DFT results

Q: What does r2SCAN meta-GGA give for Zr$_5$TaRu$_8$Ga$_2$ (P2/m) (biaxially strained by +0.8% in the (100) plane)?
A: The length of lattice vector a is 7.759 Å, the lattice parameter b is 4.536 Å, the cell parameter along the c axis is 7.868 Å, the density is 10.10 g/cm^3, the average nearest-neighbor distance ⟨d$_{NN}$⟩ is 2.706 Å and the shortest center-to-vertex distance in the Ta coordination polyhedron is 2.690 Å.

Q: What does r2SCAN meta-GGA give for Ni substituting for Cu (site 1 of 4) in Cu10Sn3 (P63/m) (1 in 20)?
A: The length of lattice vector a is 7.247 Å, the cell parameter along the c axis is 7.862 Å, the mean dopant-site bond length (CN = 6) is 2.621 Å and the relative variation of the volume per atom is -0.723 %.

Q: What does GGA-PBEsol give for Ti2MnPd9 (P4/mmm)?
A: The length of lattice vector a is 3.862 Å and the cell parameter along the c axis is 11.61 Å.

Task: estimate the GGA-PBEsol result for BaAl$_2$O$_4$ (C2).
Answer: length of lattice vector a 8.984 Å, lattice parameter b 5.189 Å, cell parameter along the c axis 8.871 Å, density 4.101 g/cm^3, average nearest-neighbor distance ⟨d$_{NN}$⟩ 1.899 Å and conventional unit cell angle β 90.59 degrees
In the lab, BaAl2O4 (P63) shows a density of 3.99 g/cm³.

Task: estimate the r2SCAN meta-GGA result for AuCu$_2$In$_4$ (P$\bar{1}$).
Answer: length of lattice vector a 4.277 Å, lattice parameter b 5.371 Å, cell parameter along the c axis 6.807 Å, density 9.265 g/cm^3, average nearest-neighbor distance ⟨d$_{NN}$⟩ 2.714 Å and mean Cu–neighbor distance (10 nearest neighbors) 2.757 Å

Q: What does GGA-PBEsol give for In substituting for Cd in Pb2CdSn3S6 (P-1) (1 in 4)?
A: The length of lattice vector a is 4.092 Å, the lattice parameter b is 8.184 Å, the cell parameter along the c axis is 9.096 Å, the mean dopant-site bond length (CN = 6) is 2.771 Å and the relative variation of the volume per atom is -0.190 %.

Q: What does r2SCAN meta-GGA give for CaF2 (Fm-3m)?
A: The length of lattice vector a is 5.439 Å, the density is 3.223 g/cm^3, the average nearest-neighbor distance ⟨d$_{NN}$⟩ is 2.355 Å and the mean Ca–neighbor distance (8 nearest neighbors) is 2.355 Å.
In experiments on it, a = 5.464 Å (298 K) and the density is 3.18 g/cm³ (cubic, 293 K).

Q: What does r2SCAN+D3(BJ) give for C$_4$H$_{20}$B$_4$I$_2$N$_2$O$_6$ (P$\bar{1}$) (under 3 GPa)?
A: The length of lattice vector a is 4.966 Å, the lattice parameter b is 8.494 Å, the cell parameter along the c axis is 8.896 Å, the density is 2.436 g/cm^3, the average nearest-neighbor distance ⟨d$_{NN}$⟩ is 1.166 Å and the average of the 3 shortest interatomic distances from the I site is 2.502 Å.

Q: What does r2SCAN meta-GGA give for PtNiSi2 (Pm)?
A: The length of lattice vector a is 5.358 Å, the lattice parameter b is 3.462 Å, the cell parameter along the c axis is 11.66 Å, the density is 9.520 g/cm^3, the average nearest-neighbor distance ⟨d$_{NN}$⟩ is 2.331 Å and the conventional unit cell angle β is 90.15 degrees.

Q: What does B3LYP give for FeSi-type ReSi?
A: The length of lattice vector a is 4.820 Å.
Experiment gives it a = 4.775 Å (FeSi type).

Q: What does r2SCAN meta-GGA give for Ga$_{\mathrm{Zn}}$ in Ti$_2$PdZn (F$\bar{4}$3m) (substitution level 1/8)?
A: The length of lattice vector a is 6.268 Å, the mean dopant-site bond length (CN = 8) is 2.726 Å and the relative variation of the volume per atom is 0.282 %.

Q: What does RPBE give for LaCuOSe (P4/nmm)?
A: The length of lattice vector a is 4.115 Å and the cell parameter along the c axis is 8.999 Å.
When it is measured, a = 4.067, c = 8.797 Å (diffraction).

Task: estimate the GGA-PBEsol result for CsHF$_2$ (C2/m).
Answer: length of lattice vector a 7.956 Å, lattice parameter b 4.603 Å, cell parameter along the c axis 5.659 Å, density 3.116 g/cm^3, average nearest-neighbor distance ⟨d$_{NN}$⟩ 1.605 Å and mean Cs–neighbor distance (6 nearest neighbors) 2.981 Å
Measurements on CsHF2 (tetragonal, I4/mcm) find a density of 3.86 g/cm³ (298 K).

Task: estimate the r2SCAN meta-GGA result for ordered WGe$_{0.5}$Sn$_{1.5}$ (Cm).
Answer: length of lattice vector a 9.584 Å, lattice parameter b 3.513 Å, cell parameter along the c axis 7.065 Å, density 11.95 g/cm^3, average nearest-neighbor distance ⟨d$_{NN}$⟩ 2.788 Å and conventional unit cell angle β 111.5 degrees

Q: What does r2SCAN meta-GGA give for Mg3ZnO4 (Pmmm) (at 12 GPa)?
A: The length of lattice vector a is 2.925 Å, the lattice parameter b is 4.131 Å, the cell parameter along the c axis is 5.844 Å, the density is 4.757 g/cm^3, the average nearest-neighbor distance ⟨d$_{NN}$⟩ is 2.056 Å and the shortest center-to-vertex distance in the Mg coordination polyhedron is 2.039 Å.

Task: estimate the r2SCAN+D3(BJ) result for As$_2$Se$_3$ (C2/m).
Answer: length of lattice vector a 13.63 Å, lattice parameter b 3.731 Å, cell parameter along the c axis 9.466 Å, density 5.356 g/cm^3, average nearest-neighbor distance ⟨d$_{NN}$⟩ 2.484 Å and conventional unit cell angle β 94.94 degrees
In experiments on it, a = 13.37, b = 3.73, c = 9.31 Å (powder, diffraction, on the paper's own axes). In experiments on As2Se3 (amorphous, glass), the density is 4.64 g/cm³.